DFT results

| formula | space group | case | method | remark | result | measured |
|---|---|---|---|---|---|---|
| FrInO2 | I-42d | (110) surface, 15.7 Å film | PBEsol | - | surface ionization energy 4.5 eV | - |
| ordered Hg$_{0.5}$Cd$_{0.5}$Te (1 0 0) surface | #115 | terminated by half a layer of HgTe, with CdTe beneath, from the bulk band edges | r²SCAN+rVV10 | - | surface ionization energy 5.3 eV | - |
| gamma-copper iodide (1 0 0) surface | - | - | r2SCAN | - | surface ionization energy 5.2 eV | CuI (F-43m): surface ionisation energy = 5.2 eV |
| Ba3 O1 Sb2 (1 1 0) surface | #55 | Ba-terminated, with O beneath, from the bulk band edges | r²SCAN+rVV10 | - | surface ionization energy 3.5 eV | - |
| Cu4 K2 Se9 Y4 (0 0 1) surface | #12 | KCu-terminated, with Se beneath, from the bulk band edges | HSE06 | - | surface ionization energy 4.8 eV | - |
| sulvanite-type copper vanadium telluride (1 0 0) surface | #215 | terminated by half a layer of Cu, with 2 Te beneath, from the bulk band edges | r²SCAN+rVV10 | - | surface ionization energy 4.4 eV | - |
| BaCu2SnSeS3 | P1 | (110) surface, ending in S over S and Cu, from the bulk band edges | HSE06 | - | surface ionization energy 5.9 eV | - |
| titanium(IV) carbonate (0 1 0) surface | #14 | terminated by 2 O, with C beneath, from the bulk band edges | HSE06 | - | surface ionization energy 9.6 eV | - |
| Ba1 Ca1 Co1 N2 (1 0 0) surface | #12 | N-terminated, with Ba beneath, from the bulk band edges | r2SCAN | The ionisation energy lies outside the usual range, so it may be wrong | surface ionization energy 1.6 eV | - |
| Ba2 Bi2 O2 Te3 (0 1 0) surface | #12 | 8.7 Å thick film | PBEsol | - | surface ionization energy 4.3 eV | - |
| Ag1 In1 P2 Se6 | #163 | two-dimensional (2D) nanosheet, 2L | LDA | - | surface ionization energy 5.5 eV | - |
| P4 Pd1 Si3 (1 0 1) surface | #121 | terminated by half a layer of Pd, with P beneath, from the bulk band edges | r2SCAN | - | surface ionization energy 5.7 eV | - |
| As2 Fe1 In1 O8 (1 1 0) surface | #119 | terminated by 2 O, with InAs beneath, from the bulk band edges | HSE06 | - | surface ionization energy 9.2 eV | - |
| ordered AgBS$_{0.5}$Se$_{1.5}$ (1 0 0) surface | #5 | 9.0 Å thick film | r2SCAN | - | surface ionization energy 5.9 eV | - |
| C$_{13}$H$_{11}$CdCl$_2$NO$_5$ (1 0 $\bar{1}$) surface | #4 | H-terminated, with H (out of HCl), CN, H (out of C$_2$H), C$_2$H$_2$ (out of C$_2$H$_3$), 3 C, H, H (out of C$_2$H$_3$), 2 C (out of C$_2$H), Cl (out of HCl) and Cl beneath, from the bulk band edges | HSE06 | - | surface ionization energy 5.3 eV | - |
| strontium dicarbide-II (1 1 1) surface | - | C-terminated, with Sr beneath, from the bulk band edges | HSE06 | - | surface ionization energy 6.1 eV | - |
| Ba1 S4 Si1 Sr1 (0 1 0) surface | #11 | terminated by half a layer of S, with BaSrSiS$_2$ beneath, from the bulk band edges | HSE06 | - | surface ionization energy 6.6 eV | - |
| La3BO3N2 | Pnma | (101) surface, ending in LaN over O, from the bulk band edges | HSE06 | - | surface ionization energy 3.9 eV | - |
| monticellite (calcium magnesium orthosilicate) | #62 | (0 1 0)-oriented surface, terminated by half a layer of Mg, with O beneath, from the bulk band edges | r2SCAN | - | surface ionization energy 5.8 eV | - |
| Sb1 Se3 Si1 | - | neutral Se antisite on the Si site in a sheet, 30-atom supercell | r2SCAN | doubtful | ionization energy 5.5 eV | - |
| tin sesquisulfide (1 0 0) surface | #11 | S-terminated, with SnS beneath, from the bulk band edges | r²SCAN+rVV10 | - | surface ionization energy 5.3 eV | Sn2S3 (Pnma): surface ionisation energy = 4.66 eV (single crystal, XPS valence band edge and secondary electron cutoff) |
| MgCl2·2H2O | C2/m | (110) surface | r²SCAN+rVV10 | - | surface ionization energy 7.6 eV | - |
| ordered Mg$_{0.4}$Hg$_{0.2}$Zn$_{0.4}$Se (1 0 0) surface | #119 | 6.2 Å thick film | HSE06 | - | surface ionization energy 5.9 eV | - |
| Ca3 Cr3 O16 P4 (1 0 0) surface | #2 | Ca-terminated, with O beneath, from the bulk band edges | r²SCAN+U | - | surface ionization energy 3.8 eV | - |